Calculated properties

YNiPdAl3 (P-6m2), element: Y by a learned potential, harmonic, at constant volume, on a structure that the potential relaxed and DFT didn't -> harmonic heat capacity at 298 K by a learned potential 136.2 J/(mol K)
NaAgBi2S4 (C2/m) by PBEsol, quasi-harmonic to first order, at constant pressure, with the electrons' part, if any -> heat capacity at constant pressure at 300 K by PBEsol 200.8 J/(mol K)
M'-YTaO4 (P2/c) by PET-OMAD-S (machine-learned potential) -> lowest optical phonon at the zone centre (negative if imaginary) 119.2 cm⁻¹, mean linear thermal expansion coefficient at 300 K 8.137 10⁻⁶/K, mean Grüneisen parameter at 300 K 1.331, heat capacity at constant pressure at 300 K 115.68 J/(mol K), entropy at 298.15 K 115.74 J/(mol K); vs expt.: standard entropy 115.6 J/(mol K) (M' monoclinic, powder, 298 K, cryogenic heat capacity measurements); YTaO4 (C2/c): linear thermal expansion coefficient 10 10⁻⁶/K (polycrystal, 298 to 1673 K, push-rod dilatometry)
ordered HgSe0.25S0.75 (P-43m) by DFT-PBEsol -> mean linear thermal expansion coefficient at 300 K 2.697 10⁻⁶/K, mean Grüneisen parameter at 300 K 0.314, heat capacity at constant pressure at 300 K 47.44 J/(mol K), entropy at 298.15 K 90.80 J/(mol K)
LiSiBO4 (I-4), temperature: 300 by self-consistent phonons (a learned potential corrected by r2SCAN, on DFT's structure as the potential relaxed it when warm) -> vibrational free energy at 300 K by SCPH in a potential corrected to r2SCAN 95.7 meV per atom, vibrational entropy at 300 K by SCPH in a potential corrected to r2SCAN 74.9 J/(mol K), temperature from which it is stable by SCPH in a potential corrected to r2SCAN 0.0 K
LiZnP (lithium zinc phosphide) (F-43m) by DFT-PBEsol -> lowest optical phonon at the zone centre (negative if imaginary) 236.1 cm⁻¹, mean linear thermal expansion coefficient at 300 K 14.98 10⁻⁶/K, mean Grüneisen parameter at 300 K 1.345, heat capacity at constant pressure at 300 K 66.12 J/(mol K), entropy at 298.15 K 73.44 J/(mol K)
half-Heusler MgCuBi by PET-OMAD-S (machine-learned potential) -> lowest optical phonon at the zone centre (negative if imaginary) 139.2 cm⁻¹, mean linear thermal expansion coefficient at 300 K 21.49 10⁻⁶/K, mean Grüneisen parameter at 300 K 2.025, heat capacity at constant pressure at 300 K 74.70 J/(mol K), entropy at 298.15 K 116.73 J/(mol K)
LaB6 (Pm-3m) by PBEsol with the coupling to phonons -> Sommerfeld coefficient γ 2.41 mJ/(mol K²); vs expt.: Sommerfeld coefficient 2.597 mJ/(mol K²) (CaB6 type)
hexagonal zinc sulphide (ZnS) by DFT-PBEsol -> lowest optical phonon at the zone centre (negative if imaginary) 69.06 cm⁻¹, mean linear thermal expansion coefficient at 300 K 6.463 10⁻⁶/K, thermal expansion coefficient across the c axis at 300 K 6.775 10⁻⁶/K, thermal expansion coefficient along the c axis at 300 K 5.839 10⁻⁶/K, mean Grüneisen parameter at 300 K 0.786, heat capacity at constant pressure at 300 K 45.20 J/(mol K); vs expt.: linear thermal expansion coefficient 6.2 10⁻⁶/K (wurtzite 2H, 298 K, average coefficient); ZnS (cubic, F-43m): heat capacity 45.8 J/(mol K) (300 K); ZnS (phase not stated): Grüneisen parameter 0.75 (high-temperature value, thermal expansion)
BaAlGeH (P3m1), temperature: 300 by self-consistent phonons (a learned potential corrected by r2SCAN, on DFT's structure as the potential relaxed it when warm) -> vibrational free energy at 300 K by SCPH in a potential corrected to r2SCAN 26.1 meV per atom, vibrational entropy at 300 K by SCPH in a potential corrected to r2SCAN 108.4 J/(mol K), temperature from which it is stable by SCPH in a potential corrected to r2SCAN 0.0 K
MnB2O4 (I-4) by harmonic phonons (r2SCAN+U, with PBE+U's Born charges) -> ratio of the lowest phonon gap's upper edge to its lower (1 if there is no gap) by r2SCAN+U 1, zero-point energy by r2SCAN+U 109.9 meV per atom, vibrational entropy at 298 K by r2SCAN+U 79.8 J/(mol K), harmonic heat capacity at 298 K by r2SCAN+U 95.9 J/(mol K)
scheelite-type strontium molybdate (SrMoO4) (I41/a), element: Mo by PET-OMat, harmonic, at constant volume, on a structure that the potential relaxed and DFT didn't -> harmonic heat capacity at 298 K by a learned potential 117.6 J/(mol K); vs expt.: heat capacity 116.7 J/(mol K) (298.15 K, low-temperature calorimetry)
hexagonal close-packed lutetium (Lu) by DFT-PBEsol -> entropy at 298.15 K 50.01 J/(mol K); vs expt.: standard entropy 50.96 J/(mol K) (hcp, 298.15 K)
LiTlSe2 (I-42d) by DFT-PBEsol -> lowest optical phonon at the zone centre (negative if imaginary) 42.10 cm⁻¹, mean linear thermal expansion coefficient at 300 K 7.663 10⁻⁶/K, mean Grüneisen parameter at 300 K 0.483, heat capacity at constant pressure at 300 K 93.16 J/(mol K), entropy at 298.15 K 158.28 J/(mol K)
IrZn2 (Cmcm), element: Zn by PBEsol, harmonic, at constant volume -> harmonic heat capacity at 298 K by PBEsol 71.1 J/(mol K)
NaBa3Nd2Zn12 (Imm2) by a learned potential, harmonic, on a structure that the potential relaxed and DFT didn't -> ratio of the lowest phonon gap's upper edge to its lower (1 if there is no gap) by a learned potential 1, zero-point energy by a learned potential 19.4 meV per atom, vibrational entropy at 298 K by a learned potential 799 J/(mol K)
LiV2H6 (Immm), element: H by a learned potential, harmonic, at constant volume, on a structure that the potential relaxed and DFT didn't -> harmonic heat capacity at 298 K by a learned potential 81.9 J/(mol K)
NaSn (I41/acd), element: Na by a learned potential, harmonic, on a structure that the potential relaxed and DFT didn't -> ratio of the lowest phonon gap's upper edge to its lower (1 if there is no gap) by a learned potential 1.29, zero-point energy by a learned potential 19.6 meV per atom, vibrational entropy at 298 K by a learned potential 90.4 J/(mol K), mean frequency of Na's vibrations by a learned potential 122 cm⁻¹, root-mean-square displacement of Na along one axis at 298 K by a learned potential 0.182 Å
CsLiAu2S2 (Cmme) by PBEsol, harmonic -> ratio of the lowest phonon gap's upper edge to its lower (1 if there is no gap) by PBEsol 1, zero-point energy by PBEsol 29.1 meV per atom, vibrational entropy at 298 K by PBEsol 250.8 J/(mol K), harmonic heat capacity at 298 K by PBEsol 139.8 J/(mol K)
rock-salt PbSe (Fm-3m) by DFT-PBEsol -> mean linear thermal expansion coefficient at 300 K 19.49 10⁻⁶/K, mean Grüneisen parameter at 300 K 2.198, heat capacity at constant pressure at 300 K 51.04 J/(mol K), entropy at 298.15 K 101.44 J/(mol K); vs expt.: linear thermal expansion coefficient 19.4 10⁻⁶/K (295 K), Grüneisen parameter 2 (powder, 298 K, thermodynamic), heat capacity 50.2 J/(mol K) (298.15 K, evaluated compilation), standard entropy 24.5 cal/(mol K) (NaCl type, 298 K)
K2HgCdSb2 (P-4m2), temperature: 600 by PET-MAD, anharmonic (SCPH), on a structure that the potential relaxed and DFT didn't -> vibrational free energy at 600 K by SCPH in a learned potential -261.1 meV per atom, vibrational entropy at 600 K by SCPH in a learned potential 401.4 J/(mol K), temperature from which it is stable by SCPH in a learned potential 0.0 K, anharmonicity σ, without zero-point motion, at 600 K by SCPH in a learned potential 0.51
FeF2 (Pbca) by harmonic phonons (r2SCAN+U, with PBEsol+U's Born charges) -> ratio of the lowest phonon gap's upper edge to its lower (1 if there is no gap) by r2SCAN+U 1, zero-point energy by r2SCAN+U 48.0 meV per atom, vibrational entropy at 298 K by r2SCAN+U 71.4 J/(mol K), harmonic heat capacity at 298 K by r2SCAN+U 64.8 J/(mol K); vs expt.: FeF2 (P42/mnm): heat capacity 68.1 J/(mol K) (298 K); FeF2 (tetragonal, P42/mnm): standard entropy 87 J/(mol K) (298 K)
ThCuPO (P4/nmm) by PBEsol, quasi-harmonic to first order, at constant pressure -> heat capacity at constant pressure at 300 K by PBEsol 90.0 J/(mol K)
ZrV2H3 (R-3m), element: H by a learned potential, harmonic, on a structure that the potential relaxed and DFT didn't -> ratio of the lowest phonon gap's upper edge to its lower (1 if there is no gap) by a learned potential 3.59, zero-point energy by a learned potential 138.9 meV per atom, vibrational entropy at 298 K by a learned potential 86.4 J/(mol K), mean frequency of H's vibrations by a learned potential 1287 cm⁻¹, root-mean-square displacement of H along one axis at 298 K by a learned potential 0.128 Å
SrPdAg (Imm2) by PET-OMAD, quasi-harmonic to first order, at constant pressure (on a structure that the potential relaxed and DFT didn't) -> heat capacity at constant pressure at 300 K by a learned potential 75.9 J/(mol K)
AlBN2 (R3m) by DFT-PBEsol -> entropy at 298.15 K 31.692 J/(mol K)
GeIr2OsSe5 (Pca21), element: Ge by a learned potential, harmonic, on a structure that the potential relaxed and DFT didn't -> ratio of the lowest phonon gap's upper edge to its lower (1 if there is no gap) by a learned potential 1.08, zero-point energy by a learned potential 36.9 meV per atom, vibrational entropy at 298 K by a learned potential 257.4 J/(mol K), mean frequency of Ge's vibrations by a learned potential 220 cm⁻¹, root-mean-square displacement of Ge along one axis at 298 K by a learned potential 0.060 Å
SrMg3Ga (P4/nmm) by PBEsol, harmonic -> ratio of the lowest phonon gap's upper edge to its lower (1 if there is no gap) by PBEsol 1, zero-point energy by PBEsol 28.1 meV per atom, vibrational entropy at 298 K by PBEsol 180.5 J/(mol K), harmonic heat capacity at 298 K by PBEsol 118.5 J/(mol K)
LiPtH2 (P4/mmm), element: H by r2SCAN, harmonic -> ratio of the lowest phonon gap's upper edge to its lower (1 if there is no gap) by r2SCAN 1.4, zero-point energy by r2SCAN 104.1 meV per atom, vibrational entropy at 298 K by r2SCAN 72.0 J/(mol K), mean frequency of H's vibrations by r2SCAN 929 cm⁻¹, mean force constant of H by r2SCAN 65 N/m, root-mean-square displacement of H along one axis at 0 K by r2SCAN 0.1531 Å
HfNb4SnC4 (R-3m) by PBEsol, quasi-harmonic to first order, at constant pressure -> heat capacity at constant pressure at 300 K by PBEsol 196 J/(mol K)
TaW2Ti (Pmmm) by DFT-PBEsol -> lowest optical phonon at the zone centre (negative if imaginary) 126.9 cm⁻¹, mean linear thermal expansion coefficient at 300 K 5.993 10⁻⁶/K, mean Grüneisen parameter at 300 K 1.680, heat capacity at constant pressure at 300 K 98.52 J/(mol K), entropy at 298.15 K 137.64 J/(mol K)
Y3TaC2H4 (P-3m1) by PET-OMAD, quasi-harmonic to first order, at constant pressure (on a structure that the potential relaxed and DFT didn't) -> heat capacity at constant pressure at 300 K by a learned potential 144 J/(mol K)